Calculated properties

## MgHfPd₂Bi₂ in I4̄2d, no. 122
DFT-r2SCAN results
volume per atom: 22.5 Å³/atom

## CuSe₂ in P6₃/mmc, no. 194
DFT-r2SCAN results
volume per atom: 20.7 Å³/atom
experimental value: CuSe2 (Pnnm): volume 19.43 Å³/atom (diffraction)

## MoPd₅Cu₄ in P4/mmm, no. 123
DFT-r2SCAN results
volume per atom: 13.6 Å³/atom

## rutile-type CoF₂
RPBE results
volume per atom: 12.7 Å³/atom
experimental value: volume 11.69 Å³/atom (diffraction)